Calculated properties

[AM05] monoclinic Au₂CaSrSb₂ in #8: density of states N(E) averaged over approximately EF ± 0.4 eV = 0.298 states/eV per atom
[DFT (r2SCAN)] V2RhIr in P4/mmm: theoretical band gap in the presence of spin-orbit coupling = 0.00 eV
[r2SCAN+U] cubic Sn₃MnBa₄O₁₂ in #229, temperature: 300 K: frequency below which phonons contribute 50% of κL in 100 nm grains = 96 1/cm, frequency below which phonons contribute 90% of κL in 100 nm grains = 240 1/cm
[r2SCAN+rVV10] tetragonal RuTlCsO₄ in #82: unsigned quadrupole coupling constant (QCC) of O = 5.62 MHz, highest nuclear quadrupole resonance frequency of oxygen = 1.68 MHz
[DFT-PBEsol] Gd3GaO6 in R3: D_calc = 7.929 g/cc, average nearest-neighbour interatomic distance = 2.096 Å, a = 5.652 Å, lattice constant c = 14.47 Å, mean bond length at the Ga site for 6-fold coordination = 2.039 Å, mean bond length at the Gd site for 6-fold coordination = 2.313 Å
[DFT (r2SCAN)] PrFe4B4 in P42/n: bulk elastic modulus = 156 GPa
[r2SCAN + spin-orbit coupling] orthorhombic AuLi₃S₂ in #72, free holes: maximum PF/τ at room temperature = 9.9 ×10¹⁰ W/(m K² s), maximum PF/τ at 600 K = 24 ×10¹⁰ W/(m K² s), maximum PF/τ at 900 K = 34 ×10¹⁰ W/(m K² s)
[r2SCAN+rVV10] C11H12Cl2N2S2 in Fdd2: volume = 11.0 Å^3/atom
[DFT (r2SCAN)] hexagonal Al₃VC₃ in #194: modulus of elasticity in shear = 135 GPa, Young's modulus = 325 GPa
[hybrid DFT (HSE06)] InGa3AsSb3 in R3m, (11-20) surface, 8.6 Å film (remark: doubtful: it includes the strain energy of another functional's geometry): surface energy σ = 0.42 J m-2
[DFT-PBEsol] LuFeNO in P4/mmm, spins 90° spiral: density of states N(E) averaged over approximately EF ± 0.4 eV = 0.598 states/eV per atom, largest atomic spin magnetic moment = 3.172 μ_B, energy referenced to the calculation started from parallel spins = -12.25 meV per Fe atom
[r2SCAN+rVV10] monoclinic Ga₄MnHgSe₈ in #5: c-axis electron effective mass = 0.15 m0, electron mass parallel to the a-axis = 0.18 m0, electron effective mass along [010] = 0.22 m0
[r2SCAN+U] Rb2UI5Cl in I4mm: energy above the ground-state hull = 32 meV/atom, D_calc = 4.38 g/cc
[r2SCAN+U] monoclinic VOF in #4: single-crystal elastic constant C44 = 69.7 GPa, single-crystal elastic constant C55 = 72.0 GPa, single-crystal elastic constant C66 = 130 GPa, single-crystal elastic constant C15 = 1.4 GPa, single-crystal elastic constant C25 = 1.1 GPa, single-crystal elastic constant C35 = 0.1 GPa
[rMS-RPBEl] monoclinic AlAuSe₂ in #15: volume = 22.6 Å^3/atom
[DFT (r2SCAN)] RaGaH5 in P21: theoretical min. direct gap (incl. SOC) = 4.11 eV
[r2SCAN + spin-orbit coupling] CeSiO4 in I41/amd: Sa (undoped, 900 K) = 1005 μV K⁻¹, thermoelectric power of the undoped crystal parallel to the c axis at 900 K = 1013 μV K⁻¹
[r2SCAN+U shifted to the HSE06 gap] MgCrSi2O6 in P21/c: principal refractive index at 589 nm (axis inclined 39° to c) = 1.70, principal refractive index at 589 nm (27° from a) = 1.71, refractive index n along [010] at λ = 589 nm = 1.72
[DFT (r2SCAN)] ZrFe4Ga8 in I4/mmm: ρλ along the worst axis = 28.6 ×10⁻¹⁶ Ω m²
[r2SCAN+U] monoclinic TcCrF₆ in #12: net magnetization = 0.12 Bohr magnetons per atom
[an optimally tuned hybrid with spin-orbit coupling] orthorhombic CdCa₂As₂ in #36: theoretical electronic band gap = 1.66 eV; vs lab value: band gap = 1.0 eV (UV/vis absorption)
[r2SCAN+rVV10] PSe2 in C2/m: per-atom electron population of the occupied P(3p) states = 2.9, per-atom electron population of the occupied Se(4p) states = 4.2, DOS-weighted average of E − E_VBM over occupied Se 4p states = -3.61 eV
[DFT-PBEsol] BaZn2Si2O7 in Cmcm, +1.5% shear strain between [100] and [001]: directionally averaged hole effective mass (harmonic mean) = 2.519 m0, median optical transition energy = 10.79 eV, E_strain = 0.494 meV/atom, τ = 0.754 GPa
[DFT (r2SCAN)] tetragonal Rh₅V₄Mg in #123: avg. Bader charge (Mg) = 1.56 e, avg. Bader charge (V) = 1.13 e, avg. Bader charge (Rh) = -1.22 e